Reported measurements

ZnS (6H, P63mc, Z = 6) by measurement -> unit cell volume 236 Å³
CsTm2Cu3Se5 (Cmcm, 44 atoms per cell, diffraction) by measurement -> unit cell volume 1030 Å³
BaWO4 (I41/a, 24 atoms per cell, polycrystal, 97% dense, X-ray diffraction at room temperature) by measurement -> unit cell volume 403 Å³
Dy2Ti2O7 (cubic pyrochlore, Fd-3m, Z = 8, single crystal, 142 K, neutron Larmor diffraction) by measurement -> unit cell volume 1040 Å³
GdOOH (tetragonal, P-421m, 16 atoms per cell) by measurement -> unit cell volume 178 Å³
Ti5Ga4 (Ti5Ga4 type, P63/mcm, Z = 2) by measurement -> unit cell volume 292 Å³
GaCoC2N3F5 (Imma, Z = 4, 296 K, diffraction) by measurement -> unit cell volume 622 Å³
NpBe13 (cubic, Fm-3c, Z = 8) by measurement -> unit cell volume 1080 Å³